Calculated properties

HSE06 gives KRbMg₂Sb₂ (space group P4mm) a theoretical E_g of 1.75 eV.

HSE06 gives C₁₂H₁₃N₅O₅ (space group P2₁) a theoretical smallest direct band-gap energy E_g,dir of 4.02 eV and a theoretical E_g^SOC of 3.93 eV.

HSE06 predicts that the (110) surface of CdZnS2 (space group Pmn21) (10.2 Å film) has a theoretical E_g of 2.83 eV.

r²SCAN shifted to the HSE06 gap gives RaHf(AsO₄)₂ (space group C2/m) a refractive index at 589 nm for light polarized along b of 1.72, a real part of the refractive index at 589 nm with the electric field 11° off the a axis of 1.74 and a n (λ = 589 nm, E at 15° to c) of 1.76.

AM05 gives HfNiPdSn (space group F4̄3m) an electronic density of states near the Fermi level (within about 0.4 eV) of 0.490 states/eV per atom.

r²SCAN gives RbLuP₂O₇ (space group P2₁/c) an electron effective mass along an axis tilted 13 degrees from [101̄] of 0.50 m0, a b-axis electron effective mass of 0.52 m0 and an electron effective mass along an axis tilted 6 degrees from [101] of 0.56 m0.

PET-OMat-S (machine-learned potential) gives MgYPt₄ (space group F4̄3m) a softest optical mode frequency at q = 0 (negative if unstable) of 40.56 cm-1.

r²SCAN gives Sm-type lithium metal a volume of 21.0 Å³ per atom. When it is measured, the volume is 21.06 Å³/atom (20 K, diffraction).